Simulation summary

[r²SCAN+rVV10] BiCoInLa2 (P4/mmm): per-atom electron population of the occupied La(5d) states = 2.2, occupied La 5d band centre relative to EF = -2.43 eV, per-atom electron population of the occupied La(4f) states = 0.3, occupied La 4f band centre relative to EF = -1.63 eV, per-atom electron population of the occupied Co(3d) states = 8.0, occupied Co 3d band centre relative to EF = -2.09 eV
[PBEsol] BeCd3S2Te2 (Fmm2): harmonic average of the effective mass of holes over crystal directions = 0.396 mₑ, Voigt–Reuss–Hill shear modulus = 20.32 GPa, Young's modulus (Voigt–Reuss–Hill average) = 54.18 GPa, Poisson's ratio (Hill) = 0.333, aggregate compressional wave velocity VP = 3.895 km/s
[PBEsol] Al7P6Sb (Cm), +0.75% uniaxial strain along [010]: atomic volume = 21.6 Å^3/atom
[HSE06] FLaS (P-6m2): theoretical minimum vertical gap between the valence and conduction bands = 2.56 eV, theoretical energy gap including spin-orbit interaction = 2.51 eV [experiment: FLaS (P4/nmm): band gap 2.71 eV (powder, diffuse reflectance)]
[MS2] CoH2O5S (C2/c): maximum spin magnetic moment on a single atom = 2.736 μB
[r²SCAN] Ca2Rh3PtSi4 (P-4m2): average Bader charge of Ca = 1.41 e, average Bader charge of Rh = -1.28 e, average Bader charge of Pt = -1.43 e, average Bader charge of Si = 0.61 e
[r²SCAN+U] AgF14Fe4 (P2_1/m): magnetic moment = 0.00 μ_B/atom
[r²SCAN+rVV10] double perovskite BiCl6Cs2Cu: average Bader charge of Cs = 0.88 e, average Bader charge of Bi = 1.65 e, average Bader charge of Cu = 0.77 e, average Bader charge of Cl = -0.70 e
[r²SCAN shifted to the HSE06 gap with spin–orbit coupling] KPb2RbSb2 (P3m1): theoretical absorption threshold measured from the band-gap energy = 0.05 eV, direct absorption onset at α = 10 μm⁻¹ = 1.24 eV, α_dir(589 nm) = 28 per μm, ideal PCE at 0.5 μm absorber thickness (direct transitions only) = 5.2 %
[r²SCAN] AgAlIrLa2 (P2_1/m): C46 = 7.0 GPa
[r²SCAN+U] green phase BaCuEr2O5: ΔEf = -3.13 eV/atom
[HISS] Cs4Cu3Ag (Pmm2): atomic volume = 43.6 Å^3/atom